First-principles data

When InZn3La4 in R-3m is calculated with r2SCAN meta-GGA, the Vzz at the In nucleus is 0.10 ×10²¹ V/m², the In-site field-gradient asymmetry parameter is 0.00, the abs(CQ) for In is 1.91 MHz and the highest-frequency In NQR line is 0.318 MHz. We ran mBEEF on HfZrN2 in Pmma (remark: doubtful: it includes the strain energy of another functional's geometry) and found that its heat of formation is -1.80 eV atom⁻¹. We ran GW (G₀W₀@r²SCAN) on ZnSrB2O5 in C2 and found that its calculated direct gap Eg^dir is 7.23 eV, its renormalisation factor Z at the valence-band maximum is 0.80, its quasiparticle weight at the conduction band minimum is 0.86, its calculated fundamental gap including spin–orbit effects is 6.69 eV and its calculated lowest direct energy gap with spin–orbit effects is 7.23 eV. When K2AgSbBr6 in P21/c is calculated with r²SCAN+rVV10, the Ag–Br nearest-neighbor distance is 2.79 Å, the Sb–Br nearest-neighbor distance is 2.80 Å and the K–Br nearest-neighbor distance is 3.26 Å. When the GaIn2LiF6 (331) surface in Fm-3m is calculated with r2SCAN meta-GGA (remark: perhaps lowered by a distortion), the surface energy per unit area is 0.18 J/m². When CsCaIBr2 in I4/mcm is calculated with r²SCAN+rVV10, the density-of-states mass of conduction electrons is 1.9 mₑ, the conduction band effective density of states Nc at 300 K is 6.8e+19 cm⁻³, the energy difference between the first and second conduction bands is 0.00 eV, the effective mass of holes is 2.5 mₑ, the mdh* is 5.0 mₑ and the Nv at 300 K is 2.8e+20 cm⁻³. We ran r2SCAN meta-GGA on Ga5Ag5Sr2 in Pmmm and found that its resistivity × MFP, worst axis is 17.3 ×10⁻¹⁶ Ω m². When K3NaZn2Sn2 in Pm is calculated with r²SCAN shifted to the HSE06 gap, the calculated absorption onset relative to the band gap is 0.39 eV, the direct-transition absorption onset at α = 10 × 10⁴ cm⁻¹ is 1.72 eV, the α at 589 nm (direct transitions only) is 44 per μm and the ideal solar cell efficiency for a 0.5 μm thick absorber with direct absorption only is 9.6 %. We ran r²SCAN+rVV10 on ordered PbZr0.5Ti0.5O3 in Pmm2 and found that its calculated E_gap is 2.68 eV. We ran r2SCAN meta-GGA on Ti2PbO5 in Pmmn and found that its ε(0) is 30.4. When MnCr3P4O16 in Pm is calculated with HSE06 hybrid DFT, the calculated E_gap is 2.89 eV. When CuTmB5O10 in Ibam (600 K) is calculated with r2SCAN meta-GGA, the frequency below which phonons contribute 50% of κL is 91 cm⁻¹ and the frequency below which phonons contribute 90% of κL is 700 cm⁻¹. When a tungsten dopant on a niobium site (W(Nb)) in fergusonite NbYO4 is calculated with HSE06 hybrid DFT, the (0/+) level relative to the valence band maximum is 3.83 eV, the (0/+) level's depth below the conduction band minimum is 1.41 eV, the (−/0) level relative to the valence band maximum is 4.64 eV and the (−/0) level's depth below the conduction band minimum is 0.60 eV. We ran r2SCAN meta-GGA on SnGa4O7 in Pmn2_1 and found that its heat of formation is -1.88 eV atom⁻¹. When SnAlCuSe4 in I-4 (pH: 7) is calculated with a Pourbaix diagram (r²SCAN, with tabulated energies of ions and oxides), the energy above the Pourbaix hull at pH = 7 and E = 1.23 V is 3.42 eV atom⁻¹, the fraction of non-O, non-H atoms dissolved or released as gas at pH 7 and 1.23 V is 57 % and the PBR based on oxygen-containing solid products (pH 7, 1.23 V) is 0.6. We ran r²SCAN+rVV10 shifted to the HSE06 gap on Ta2OCl8 in C2/m and found that its n (λ = 589 nm, E at 20° to a) is 1.85, its refractive index n along [010] at λ = 589 nm is 1.88 and its refractive index at 589 nm at 32° to the c axis is 1.97. We ran r2SCAN meta-GGA on Sr2Co2CP2 in C2/m and found that its Sr 4d PDOS at EF (states/eV/Sr atom) is 0.22, its Co 3d PDOS at EF (states/eV/Co atom) is 0.76, its C 2p PDOS at EF (states/eV/C atom) is 0.22 and its P 3p PDOS at EF (states/eV/P atom) is 0.33. When Ba2CaCu2ZnO6 in P4/mmm is calculated with r2SCAN meta-GGA, the density-of-states mass of conduction electrons is 2.3 mₑ, the conduction band effective density of states Nc at 300 K is 8.9e+19 cm⁻³, the spacing of the two lowest conduction bands in the spin channel of the CBM is 0.00 eV, the effective mass of holes is 0.48 mₑ, the mdh* is 2.8 mₑ and the Nv at 300 K is 1.2e+20 cm⁻³. When RaMgSi in P4/nmm is calculated with r2SCAN meta-GGA, the avg. Bader vol. (Ra) is 35.5 Å^3, the avg. Bader vol. (Mg) is 7.7 Å^3 and the avg. Bader vol. (Si) is 46.8 Å^3. We ran r²SCAN+rVV10 shifted to the HSE06 gap on ordered In0.5Al0.5Se in Cm and found that its static refractive index n(0) is 2.96, its high-frequency dielectric constant is 8.75, its refractive index at a wavelength of 589 nm is 3.23, its double refraction at long wavelengths is 0.382, its Δn at 589 nm is 0.059 and its direct-transition absorption onset at α = 1 × 10⁴ cm⁻¹ is 1.41 eV. We ran r2SCAN meta-GGA on Co2Ca2Ge2N in C2/m and found that its elastic constant C44 is 72.5 GPa, its elastic constant C55 is 48.0 GPa, its elastic constant C66 is 56.8 GPa, its elastic constant C15 is 0.8 GPa, its elastic constant C25 is 8.0 GPa and its elastic constant C35 is -16.6 GPa. When Al2GaZnAg in P2_1/m is calculated with r2SCAN meta-GGA, the DOS at EF is 0.28 per eV per atom. When Fe3Na2Cl8 in R-3 is calculated with r²SCAN+U, the shear elastic modulus is 11.5 GPa, the Young's modulus is 30.4 GPa, the ν is 0.32, the volumetric mass density is 2.74 g/cc, the bulk modulus (K) is 28.2 GPa and the elastic anisotropy (universal index) is 1.1. We ran r²SCAN+U on Ni2BaF6 in P-31m and found that its avg. Bader vol. (Ba) is 26.0 Å^3, its avg. Bader vol. (Ni) is 8.8 Å^3 and its avg. Bader vol. (F) is 15.2 Å^3.